Task: estimate the r²SCAN result for orthorhombic Ba3PdAg (space group Cmcm, orthorhombic).
Answer: Im ε_inter at ħω = 3 eV 5.8 and Im ε_inter at ħω = 5 eV 2.4

Q: What does r2SCAN shifted to the HSE06 gap give for monoclinic LiSr2IO6 (space group C2/m, monoclinic)?
A: The direct absorption edge (α = 1 μm⁻¹) is 5.45 eV, the calculated onset energy in excess of the band gap Eg is 0.87 eV, the direct absorption edge (α = 10 μm⁻¹) is 5.76 eV, the direct absorption coefficient at 589 nm is 0.00 per μm and the theoretical maximum power conversion efficiency of a 0.5 μm thick solar cell from direct absorption is 0.0 %.

Task: estimate the HSE result for CaRuO4 (space group I41/a) (-0.5% biaxial strain in the (001) plane).
Answer: minimum optical phonon frequency ω_min at the Γ point (imaginary modes negative) 85.78 cm⁻¹

Q: What does r²SCAN give for the 193Ir nuclear gamma resonance (NGR) spectrum of cubic RhIrSi (space group F-43m, cubic)?
A: The Ir Mössbauer isomer shift with respect to iridium metal is -0.17 mm/s and the Ir Mössbauer ΔEQ is 0.00 mm/s.

Task: estimate the HSE result for Be on Ga's site next to Ge on Ga's site in β-Ga2O3 (space group C2/m).
Answer: M_tot (q = +1) 1 μB and M_tot (q = 0) 0 μB

Q: What does DD-RSH-CAM give for an O vacancy (VO) in rhombohedral Ba2LaSbO6 (space group R-3, rhombohedral)?
A: The transition level (2+/0) above Ev is 3.99 eV and the transition level (2+/0) below Ec is 3.24 eV.

Task: estimate the r²SCAN result for glauberite sodium calcium sulfate.
Answer: u_rms(Na) along a at 298 K 0.139 Å, b-axis RMS displacement of Na at 298 K 0.152 Å, root mean square atomic displacement (Na, ∥ c, 298 K) 0.141 Å, u_rms(Ca) along a at 298 K 0.097 Å, b-axis RMS displacement of Ca at 298 K 0.086 Å and root mean square atomic displacement (Ca, ∥ c, 298 K) 0.115 Å

Task: estimate the r2SCAN+rVV10 result for amorphous La81Si19 oxide (remark: a learned potential made the glass).
Answer: material density 5.778 g/cm3, Young's modulus E 77.638 GPa, average cation CN 6.241, mean nearest-neighbour bond distance 2.382 Å and formation energy -3.604 eV/atom

Task: estimate the r²SCAN result for monoclinic YTiO3Br (space group C2/m, monoclinic).
Answer: electron effective mass 6.90 mₑ

Q: What does HSEsol give for BiIn2AsO6 (space group R3)?
A: The calculated electronic band gap is 4.24 eV.

Task: estimate the PET-OMat-S (machine-learned potential) result for hexagonal AuInSn (space group P63mc, hexagonal).
Answer: stiffness matrix element C44 10.99 GPa, Voigt-Reuss-Hill Poisson ratio ν_VRH 0.425, polycrystalline longitudinal sound velocity 2.465 km/s, aggregate shear-wave velocity VS 0.892 km/s and Debye temperature from elastic constants 102.5 K

Task: estimate the DFT-LDA result for CdI2-type silicon disulfide (4 GPa).
Answer: cell volume per atom 16.0 Å³/atom
When SiS2 (I-42d) at ambient pressure is measured, the volume is 21.34 Å³/atom (diffraction).

Q: What does HSE06+SOC give for free holes in tetragonal Cu2CdO4 (space group I41/a, tetragonal)?
A: The thermoelectric power at room temperature and a carrier density of 1e+18 cm⁻³ is 682 μV/K, the thermoelectric power at room temperature and a carrier density of 1e+19 cm⁻³ is 484 μV/K, the thermoelectric power at room temperature and a carrier density of 1e+20 cm⁻³ is 288 μV/K and the thermoelectric power at room temperature and a carrier density of 1e+21 cm⁻³ is 115 μV/K.

Q: What does r2SCAN+U give for SrCrSn(PO4)3 (space group R-3)?
A: The P 3p PDOS per atom integrated over occupied states is 1.0, the band center ε_3p − E_VBM of occupied P states is -5.57 eV, the O 2p PDOS per atom integrated over occupied states is 5.1 and the band center ε_2p − E_VBM of occupied O states is -3.34 eV.

Task: estimate the r²SCAN result for AgCuAl2Te4 (space group I-42m).
Answer: calculated minimum direct band gap 1.008 eV

Task: estimate the r2SCANh result for triclinic BaMg8Zn15S24 (space group P1, triclinic).
Answer: cell volume per atom 21.3 Å³/atom

Task: estimate the r²SCAN result for hexagonal AuZn15 (space group P-6m2, hexagonal).
Answer: Im ε_inter at ħω = 3 eV 13 and Im ε_inter at ħω = 5 eV 1.8

Task: estimate the r²SCAN result for Pt5Cu2Ga (space group Pbam).
Answer: Cu-site Vzz 1.08 ×10²¹ V/m², quadrupole asymmetry parameter for copper 0.59, magnitude of CQ(Cu) 5.75 MHz, highest Cu NQR frequency 3.04 MHz, Ga-site Vzz 4.51 ×10²¹ V/m² and quadrupole asymmetry parameter for gallium 0.75

Q: What does SevenNet-l3i5 (machine-learned potential) give for orthorhombic Re5Ga (space group Cmmm, orthorhombic)?
A: The isotropic shear modulus μ (Hill approximation) is 45.80 GPa, the Hill-averaged Young's modulus is 130.8 GPa, the Voigt-Reuss-Hill Poisson ratio ν_VRH is 0.428, the polycrystalline longitudinal sound velocity is 4.451 km/s, the aggregate shear-wave velocity VS is 1.581 km/s and the Debye temperature from elastic constants is 216.3 K.

Q: What does r²SCAN give for tetragonal Hf4GaGe (space group I422, tetragonal)?
A: The shear modulus G is 91.3 GPa, the elastic modulus is 223 GPa, the Poisson ratio is 0.22, the D_calc is 12.2 g/cm3, the modulus of hydrostatic compression is 134 GPa and the Ranganathan–Ostoja-Starzewski anisotropy index is 0.12.

Task: estimate the r²SCAN result for Sr3N2 (space group R-3).
Answer: Sr-site Vzz -11.2 ×10²¹ V/m², quadrupole asymmetry parameter for strontium 0.69, magnitude of CQ(Sr) 82.7 MHz and highest Sr NQR frequency 13.2 MHz

Q: What does r2SCAN+U give for cubic Cu3Ni4NbO12 (space group Im-3, cubic)?
A: The magnitude of CQ(Ni) is 2.26 MHz, the highest Ni NQR frequency is 1.13 MHz, the Nb-site Vzz is 0.00 ×10²¹ V/m², the O-site Vzz is -5.93 ×10²¹ V/m², the quadrupole asymmetry parameter for oxygen is 0.85 and the magnitude of CQ(O) is 3.67 MHz.

Task: estimate the WC result for A15 Cr3Ru (space group Pm-3n).
Answer: calculated electronic band gap 0.00 eV
When it is measured, the band gap is 0 eV (Cr3Si type, a metal, no gap).

Task: estimate the r²SCAN result for tetragonal CrNi15Zn4 (space group P4/mmm, tetragonal).
Answer: shear modulus G 86.9 GPa, elastic modulus 227 GPa, Poisson ratio 0.30, D_calc 9.02 g/cm3, modulus of hydrostatic compression 194 GPa and Ranganathan–Ostoja-Starzewski anisotropy index 1.3

Q: What does GGA-PBEsol give for triclinic CuAgCdGeSe2Te2 (space group P1, triclinic) (+2% strain along [010], no Poisson relaxation)?
A: The calculated electronic band gap is 0.00 eV.

Q: What does r²SCAN give for tetragonal Y2In2Al (space group P4/mbm, tetragonal)?
A: The Im ε_inter at ħω = 0.5 eV is 46, the Im ε_inter at ħω = 0.75 eV is 35, the Im ε_inter at ħω = 1 eV is 33, the Im ε_inter at ħω = 1.25 eV is 24, the Im ε_inter at ħω = 1.5 eV is 24 and the Im ε_inter at ħω = 2 eV is 22.

Task: estimate the r2SCAN+SOC result for hexagonal Zr6FeP2 (space group P-62m, hexagonal).
Answer: orbital moment μL of Fe with magnetisation parallel to [210] 0.037 μB

Q: What does r²SCAN give for monoclinic copper disulfide (CuS2) (space group C2/m, monoclinic)?
A: The shear modulus G is 29 GPa and the elastic modulus is 77 GPa.

Q: What does r²SCAN give for orthorhombic Fr3Li2F5 (space group Fmm2, orthorhombic)?
A: The electron effective mass is 0.42 mₑ.

Q: What does r2SCAN+U give for rhombohedral MgMn3O7 (space group R-3, rhombohedral)?
A: The electron density-of-states effective mass is 3.4 mₑ, the effective conduction band density of states (300 K) is 1.6e+20 cm⁻³, the gap to the next-higher conduction band in the same spin channel is 0.03 eV, the energy offset to the CBM of the other spin channel is 0.50 eV, the hole effective mass is 5.9 mₑ and the density of states effective mass of holes is 6.1 mₑ.

Q: What does r2SCAN+U and HSE06 give for tetragonal MnTiSnO6 (space group P42nm, tetragonal)?
A: The maximum thickness-shear-mode (TSM) coupling coefficient k² is 0.1 %, the maximum effective transverse piezoelectric coefficient e31,f is 0.17 C m⁻² and the largest piezoelectric energy harvesting (PEH) figure of merit is 0.14 GPa.

Task: estimate the isotropic Eliashberg theory in r2SCAN result for monoclinic Sc3SbTe2 (space group C2/c, monoclinic).
Answer: Tc (isotropic Migdal–Eliashberg) 0.0 K